DFT results

## Al4 Co1 Fe3 (space group P4/mmm)
r2SCAN results
largest spin moment within a sphere: 2.19 μB

## B1 Cr1 Fe1 (space group Ima2)
r2SCAN results
largest spin moment within a sphere: 1.70 μB
mean spin splitting in the top 1 eV of filled states: 0.100 eV
mean spin splitting in the bottom 1 eV of empty states: 0.12 eV
best other order less best altermagnet: 8.2 meV per magnetic atom

## Nb1 O8 P2 Sr1 (space group C2/m)
r2SCAN results
largest spin moment within a sphere: 0.46 μB

## niahite (NH4MnPO4·H2O)
r2SCAN+U+rVV10 results
largest spin moment within a sphere: 4.22 μB
mean spin splitting in the top 1 eV of filled states: 0.004 eV
mean spin splitting in the bottom 1 eV of empty states: 0.002 eV
best other order less best altermagnet: 0.0 meV per magnetic atom

## CoSb2O4 (space group P42/m)
r2SCAN+U results
largest spin moment within a sphere: 2.61 μB
mean spin splitting in the top 1 eV of filled states: 0.033 eV
mean spin splitting in the bottom 1 eV of empty states: 0.022 eV
best other order less best altermagnet: 2.4 meV per magnetic atom
experimental value: CoSb2O4 (P42/mbc): ordered moment = 3.73 μB (for Co)

## Al1 Cr1 Ta1 (space group Imma)
r2SCAN results
largest spin moment within a sphere: 2.22 μB
best other order less best altermagnet: -95 meV per magnetic atom

## Cr2 F8 W1 (space group P-1)
r2SCAN+U results
largest spin moment within a sphere: 3.13 μB

## Ag1 Br12 La7 (space group R-3)
r2SCAN+rVV10 results
largest spin moment within a sphere: 0.46 μB

## As1 Fe1 Nb1 (space group Pnma)
r2SCAN results
largest spin moment within a sphere: 2.60 μB
best other order less best altermagnet: -7.6 meV per magnetic atom

## Fe1 Hf1 P1 (space group Pnma)
r2SCAN results
largest spin moment within a sphere: 2.13 μB
mean spin splitting in the top 1 eV of filled states: 0.080 eV
mean spin splitting in the bottom 1 eV of empty states: 0.055 eV

## As1 Cr1 Ru1 (space group Pnma)
r2SCAN results
largest spin moment within a sphere: 3.28 μB
best other order less best altermagnet: -108 meV per magnetic atom

## Pd6 V1 Y1 (space group P4/mmm)
r2SCAN results
largest spin moment within a sphere: 1.69 μB

## Cr2 O4 Sr1 (space group P21/m)
r2SCAN+U results
largest spin moment within a sphere: 2.43 μB

## Cs2 Cu1 F6 K1 (space group Fm-3m)
r2SCAN results
largest spin moment within a sphere: 1.22 μB

## Ag1 Cl6 Cs1 Ru1 (space group C2)
r2SCAN+rVV10 results
largest spin moment within a sphere: 1.24 μB

## Br3 Gd2 H2 I1 (space group P3m1)
r2SCAN+rVV10 results
largest spin moment within a sphere: 6.87 μB

## Ag2 Cl8 Rb1 Tc1 (space group P-1)
r2SCAN+rVV10 results
largest spin moment within a sphere: 2.01 μB

## iron(III) arsenate (FeAsO4) (space group P-1)
r2SCAN+U results
largest spin moment within a sphere: 3.89 μB
experimental value: FeAsO4 (P21/c): ordered moment = 4.01 μB (for Fe, 4.2 K, time-of-flight neutron powder diffraction)

## Ag3 F8 Se1 (space group C222)
r2SCAN results
largest spin moment within a sphere: 0.28 μB

## Ba1 Mn1 O6 Sr1 W1 (space group F-43m)
r2SCAN+U results
largest spin moment within a sphere: 4.20 μB

## Al1 In2 Sc3 (space group P4/mmm)
r2SCAN results
largest spin moment within a sphere: 0.42 μB

## MnNi4Al3 (space group R-3m)
r2SCAN results
largest spin moment within a sphere: 3.63 μB

## Ta7Mn6 (space group R-3m)
r2SCAN results
largest spin moment within a sphere: 2.55 μB
best other order less best altermagnet: -58 meV per magnetic atom

## C12H10MnN4O10 (space group C2/c)
r2SCAN+rVV10 results
largest spin moment within a sphere: 4.15 μB